First-principles data

Fm-3m HfC(100) on Fm-3m CaO(100); r2SCAN+rVV10; shortest interatomic distance across the interface: 2.35 Å; potential step due to the interface dipole: 2.72 eV
V2W2Os in I4/mmm; PBEsol; compression modulus: 297 GPa
amorphous C0.52H0.48 (1.716 g/cm3); r2SCAN+rVV10 (remark: a learned potential made the glass); Young's modulus E: 92.004 GPa; mean coordination: 3.442; average distance between bonded atoms: 1.473 Å; energy of formation from the elements: 0.073 eV atom⁻¹; pressure: 6.841 GPa
W3ZrRb2O12 in C2; r2SCAN; m*_DOS (electrons): 4.7 m₀; effective density of states for electrons at room temperature: 2.5e+20 per cm³; energy distance from the lowest conduction band to the next: 0.60 eV; mh*: 3.2 m₀; hole density-of-states effective mass: 6.9 m₀; valence band effective density of states Nv at room temperature: 4.6e+20 per cm³
HgSnCs2Cl6 in R-3; r2SCAN; average volume per atom: 32.1 A^3/atom
BiNa3 in P-3c1; HSE06; calculated lowest direct bandgap: 0.23 eV; calculated Eg (with SOC): 0.00 eV; vs experimental value: BiNa3 (6-layer polytype, P63/mmc): band gap = 0.07 eV (film, 4 layers, 4.5 K, scanning tunnelling spectroscopy); BiNa3 (bilayer (two triple layers), (001) oriented, P63/mmc): band gap = 0.41 eV (few layers, film, 2 layers, 5 K, scanning tunnelling spectroscopy)
ZrSc3N3 in I-43m; r2SCAN; free-carrier plasma energy without interband screening: 2.04 eV; lowest plasmon frequency: 13.79 eV; plasmonic figure of merit −ε′/ε″ at 633 nm: 0.05; percentage of solar radiation absorbed by an opaque slab: 54 %; luminous transmittance of a 10 nm thick film: 53 %; mean interband ε″ (800–2500 nm): 24
Rh2HfYb in P4/mmm; r2SCAN; average volume per atom: 18.3 A^3/atom
C8H12CdCl2N6O6 in P-1; r2SCAN+rVV10; N 2p orbital occupancy per atom: 3.3; band center ε_2p − E_VBM of occupied N states: -5.35 eV; H 1s orbital occupancy per atom: 0.5; band center ε_1s − E_VBM of occupied H states: -6.44 eV; Cl 3p orbital occupancy per atom: 5.7; band center ε_3p − E_VBM of occupied Cl states: -1.45 eV
Bi2MnSr in I4/mmm, dilute limit of P doping; r2SCAN+rVV10 (remark: it replaces Bi); dissolution energy at saturation: 0.54 eV; ΔV on adding the solute: -15.4 Å³ per solute atom
Rh2MgLa in P4/mmm; r2SCAN; Im ε_inter at ħω = 3 eV: 14; Im ε_inter at ħω = 5 eV: 11
CoTiP2O8 in P1; r2SCAN+U; ΔHf: -2.53 eV atom⁻¹